First-principles data

formula & space group & system & functional & remark & result & lab value \\
\hline
ferroelectric orthorhombic hafnium oxide & - & Ta replacing Hf (TaHf) & HSE06 & further charges may be stable & ε(0/+) − E_v 4.57 eV; E_c − ε(0/+) 1.51 eV; ε(−/0) − E_v 5.02 eV; E_c − ε(−/0) 1.06 eV; ε(3−/−) − E_v 5.30 eV; E_c − ε(3−/−) 0.79 eV & - \\
LuSeO3F & P21/m, monoclinic & vacant F site (VF) & r2SCAN with HSE06 band edges & further charges may be stable & unpaired electron number in the q = +1 state 0.00; unpaired electron number in the q = 0 state 1 & - \\
Hg2Ag3KGe2S8 & P-4, tetragonal & - & r2SCAN & - & mean atomic volume 24.2 Å³/atom & - \\
C14H15NOS & Pc, monoclinic & - & r2SCAN+rVV10 & - & C 2p orbital occupancy per atom 2.8; carbon 2p band centre (filled states only, valence band top at zero) -4.88 eV; H 1s orbital occupancy per atom 0.6; hydrogen 1s band centre (filled states only, valence band top at zero) -5.99 eV; O 2p orbital occupancy per atom 4.6; oxygen 2p band centre (filled states only, valence band top at zero) -5.04 eV & - \\
CrNa2F4 (010) surface & P21/c, monoclinic & 18.7 Å slab & r2SCAN+rVV10 & - & maximum atom-resolved spin moment 3.259 μB & - \\
ordered Hf0.5Zr0.5O2 & Cmmm, orthorhombic & - & r2SCAN & - & highest phonon frequency ω_max 789 cm⁻¹; average phonon frequency ⟨ω⟩ 350 cm⁻¹; Debye temperature from the mean phonon frequency 672 K; zero-point energy 65.2 meV/atom; specific heat c_v at 298 K 0.346 kJ/(kg K) & - \\
Ga7BN8 & Cm, monoclinic & - & r2SCAN & signs depend on the cell's orientation & piezoelectric strain coefficient d11 -1.9 pC/N; piezoelectric strain coefficient d12 0.9 pC/N; piezoelectric strain coefficient d13 1.0 pC/N; piezoelectric strain coefficient d15 0.1 pC/N; piezoelectric strain coefficient d24 3.1 pC/N; piezoelectric strain coefficient d26 0.7 pC/N & - \\
Pt6PdW & P4/mmm, tetragonal & - & r2SCAN & - & mean atoms-in-molecules (AIM) charge on W 1.49 e; mean atoms-in-molecules (AIM) charge on Pd 0.08 e; mean atoms-in-molecules (AIM) charge on Pt -0.26 e & - \\
Pd5BaSb4 & I-4, tetragonal & - & r2SCAN & - & theoretical density 7.97 g/cm3; E_compound − E_competing phases 86 meV/atom; crystal binding energy relative to isolated atoms 3.84 eV/atom; Fermi-level density of states 0.41 per eV per atom & - \\
RbOsV2O8 & C2/m & - & r2SCAN & - & enthalpy of formation -2.12 eV/atom & - \\
bismuth disulfide (BiS2) & C2/m, monoclinic & - & r2SCAN+rVV10 & - & dω_max/dP 5.9 cm-1/GPa; Gruneisen parameter of the highest phonon mode 0.39; lowest mode Grüneisen parameter γ_i, excluding modes below 50 cm-1 -0.7; bulk modulus B 33 GPa & bulk modulus 35.5 GPa (monoclinic high-pressure phase, powder XRD in diamond anvil cell) \\
AlZr6As2 & P-62m, hexagonal & - & r2SCAN & - & elastic constant C11 219 GPa; elastic constant C12 89.9 GPa; elastic constant C13 82.7 GPa; elastic constant C33 174 GPa; elastic constant C44 77.9 GPa & - \\